First-principles data

Task: estimate the hybrid DFT (HSE06) result for TlTiO(PO4) (Pnna).
Answer: calculated band gap 3.58 eV

Q: What does r2SCAN with HSE06 band edges give for a substitutional strontium impurity at the silver site in Ag2AlBS4 (I-4) (direct coordinates 0 0.5 0.25, Wyckoff symbol 2c)?
A: The E(1-/1+) - E_VBM is 2.93 eV and the E_CBM - E(1-/1+) is 0.30 eV.

Q: What does DFT (r2SCAN) give for AgAlSiTe2Se2 (C2) (remark: doubtful)?
A: The harmonic mean of the directional hole effective masses is 1.006 m_e.

Q: What does r2SCAN+D3(BJ) give for Cu2Te (C2/m)?
A: The K0 is 44 GPa.

Task: estimate the r2SCAN with HSE06 band edges result for a missing strontium atom in ordered Ba0.75Sr0.25O (Cmmm) (remark: further charges may be stable).
Answer: emission FWHM at 300 K for electron capture in charge state -1 0.52 eV

Task: estimate the DFT (r2SCAN) result for NaZr2F8 (C2/m).
Answer: Zr 4d PDOS per atom integrated over occupied states 1.7, centroid of the occupied Zr 4d PDOS (EF = 0) -7.17 eV, F 2p PDOS per atom integrated over occupied states 5.6 and centroid of the occupied F 2p PDOS (EF = 0) -8.05 eV

Q: What does DFT (r2SCAN) give for Hf2SnC MAX phase (P6_3/mmc)?
A: The intensity reflection coefficient at 450 nm is 49 %, the intensity reflection coefficient at 550 nm is 46 %, the intensity reflection coefficient at 633 nm is 47 % and the intensity reflection coefficient at 650 nm is 47 %.

Q: What does DFT (r2SCAN) give for Pd3Sn2S2 (I2_13)?
A: The interband ε2 at 0.5 eV is 93, the interband ε2 at 0.75 eV is 61, the interband ε2 at 1 eV is 35, the interband ε2 at 1.25 eV is 22, the interband ε2 at 1.5 eV is 16 and the interband ε2 at 2 eV is 13.

When unstrained AgAlSe2 (I-42d) is measured, the band gap is 2.55 eV.
Q: What does hybrid DFT (HSE06) give for AgAlSe2 (P3m1) (uniaxial [1-100] strain of -1.5%)?
A: The calculated min. direct gap is 1.960 eV, the energy relative to the unstrained structure is 1.304 meV atom⁻¹ and the applied uniaxial stress (σ > 0 for tension) is -1.332 GPa.

Task: estimate the DD-r2SCANH result for C5H5ClISb (P2_1/m).
Answer: calculated min. direct gap 2.940 eV

Q: What does r2SCAN+rVV10 give for LaCuTe2 (P2_1/c) (remark: without LO-TO splitting)?
A: The highest phonon wavenumber at q = 0 (without LO–TO splitting) is 156 1/cm.

Task: estimate the r2SCAN+rVV10 result for amorphous (ZrO2)0.404(HfO2)0.295(TiO2)0.208(La2O3)0.093 (remark: a learned potential made the glass).
Answer: average Z*(Hf) 5.05 e, average Z*(La) 4.39 e, average Z*(O) -2.56 e, average Z*(Ti) 4.69 e and average Z*(Zr) 5.09 e

Q: What does DFT (r2SCAN) give for Ti2O(PO4)2 (P-1) (at 300 kelvin)?
A: The cubic force at classical thermal amplitudes (% of harmonic) is 14.

Q: What does DFT (r2SCAN) give for Y3MgIr2PdZn2 (Amm2)?
A: The size of the Pd NMR quadrupolar coupling CQ is 104 MHz, the highest NQR transition frequency for Pd is 27.6 MHz, the Zn-site Vzz is -1.62 ×10²¹ V/m², the (Vxx − Vyy)/Vzz at the Zn site is 0.23, the size of the Zn NMR quadrupolar coupling CQ is 4.79 MHz and the highest NQR transition frequency for Zn is 1.42 MHz.

Q: What does DFT (r2SCAN) give for Sc4PS3 (Pm-3m)?
A: The volume per atom is 18.0 Å³ per atom.

Q: What does DFT (r2SCAN) give for Ca2Pd5Ge2 (P4/mmm)?
A: The interband ε2 at 3 eV is 8.2 and the interband ε2 at 5 eV is 5.5.

In the lab, the interface of Si with Ga2O3 (amorphous) shows a valence band offset of 3.5 eV (Si's edge is the higher, amorphous Ga2O3, by PLD, XPS Kraut method) and a conduction band offset of 0.2 eV (Ga2O3's edge is the higher, amorphous Ga2O3, by PLD, XPS Kraut method).
Task: estimate the r2SCAN+rVV10 result for a gallium oxide (100) (C2/m)/silicon(100) (Fd-3m) junction (remark: this method missed its lab check).
Answer: valence band discontinuity ΔEv (positive if higher in Ga2O3) -2.44 eV and conduction band discontinuity ΔEc (positive if higher in Ga2O3) -0.19 eV

Task: estimate the r2SCAN+rVV10 result for NdPt2(110) (Fd-3m) deposited on yttrium scandate (100) (Pnma).
Answer: shortest nearest-neighbor distance across the interface 2.08 Å and interface dipole 0.169 eV

Task: estimate the r2SCAN shifted to the HSE06 gap result for Cs3Mo2O6F3 (P6_3/mmc).
Answer: refractive index in the long-wavelength limit 1.77, high-frequency dielectric constant 3.13, optical constant n at 589 nm 1.80, optical birefringence (λ → ∞) 0.198, Δn at 589 nm 0.219 and Abbe number (νd) 35

Q: What does r2SCAN+rVV10 shifted to the HSE06 gap give for C26H20MnN10O4S2 (P-1)?
A: The refractive index in the long-wavelength limit is 1.82, the high-frequency dielectric constant is 3.30, the optical constant n at 589 nm is 1.88, the optical birefringence (λ → ∞) is 0.522, the Δn at 589 nm is 0.582 and the E_onset (direct absorption, α = 1/μm) is 3.30 eV.

Q: What does r2SCAN+U give for Li4V(BO3)2 (Pnnm)?
A: The volume per atom is 9.0 Å³ per atom.

Q: What does DFT (r2SCAN) give for YPtGa2Al4 (P4/mmm)?
A: The Y-site Vzz is 4.29 ×10²¹ V/m², the (Vxx − Vyy)/Vzz at the Y site is 0.00, the Ga-site Vzz is -1.32 ×10²¹ V/m², the (Vxx − Vyy)/Vzz at the Ga site is 0.00, the size of the Ga NMR quadrupolar coupling CQ is 5.45 MHz and the highest NQR transition frequency for Ga is 2.73 MHz.

Task: estimate the hybrid DFT (HSE06) result for an arsenic–germanium defect pair (As(Si)–Ge(Si)) in alpha-quartz SiO2.
Answer: total magnetic moment in charge state +1 0 μ_B

Q: What does DFT (r2SCAN) give for RuIrNi3Al5 (P4mm)?
A: The formation enthalpy is -0.79 eV per atom.

When Mg0.5Zn0.5O (alloy) is measured, the band gap is 4.5 eV (film, metastable solid solution).
Q: What does rSCAN give for MgZnO2 (P4/nmm) (-3% biaxial strain in the (001) plane)?
A: The calculated band gap is 2.56 eV.

Q: What does r2SCAN+rVV10 give for the (110) NbVRu2 surface (P4/mmm) (film thickness 8.2 Å)?
A: The average DOS within approximately ±0.2 eV of the Fermi level is 0.988 states/eV per atom.

Q: What does HSE06 with spin–orbit coupling give for conduction electrons in CdBeTe2 (Cm)?
A: The S at carrier concentration 1e+18 cm⁻³ and T = 300 K is -375 uV/K, the S at carrier concentration 1e+19 cm⁻³ and T = 300 K is -237 uV/K, the S at carrier concentration 1e+20 cm⁻³ and T = 300 K is -142 uV/K and the S at carrier concentration 1e+21 cm⁻³ and T = 300 K is -51 uV/K.

Q: What does MACE-MPA-0 (machine-learned potential) give for Zr2Nb2CO3 (Cmmm) (remark: doubtful: it relaxed to a cell whose proportions differ from the given one's by over 8%)?
A: The frequency of the lowest Γ-point optical mode (negative values denote imaginary frequencies) is -49.41 1/cm.

Task: estimate the DFT (r2SCAN) result for La10RuAl3 (P63/mmc).
Answer: net magnetization 0.12 Bohr magnetons per atom

Experimentally, FePt (L1_0 tetragonal, P4/mmm) has a bulk modulus of 231 GPa (300 K, high-pressure synchrotron powder XRD).
Q: What does DFT (r2SCAN) give for L10 FePt (P4/mmm)?
A: The K0 is 218 GPa.

Q: What does DFT (r2SCAN) give for TiFe6Ge (P4/mmm)?
A: The Ti-site Vzz is -0.55 ×10²¹ V/m², the (Vxx − Vyy)/Vzz at the Ti site is 0.00, the size of the Ti NMR quadrupolar coupling CQ is 3.26 MHz, the highest NQR transition frequency for Ti is 0.698 MHz, the Ge-site Vzz is 1.28 ×10²¹ V/m² and the (Vxx − Vyy)/Vzz at the Ge site is 0.00.

Q: What does r2SCAN+U shifted to the HSE06 gap give for Mn2CrF6 (P4_2/mnm)?
A: The refractive index in the long-wavelength limit is 1.51, the high-frequency dielectric constant is 2.29, the optical constant n at 589 nm is 1.52, the optical birefringence (λ → ∞) is 0.013, the Δn at 589 nm is 0.014 and the Abbe number (νd) is 60.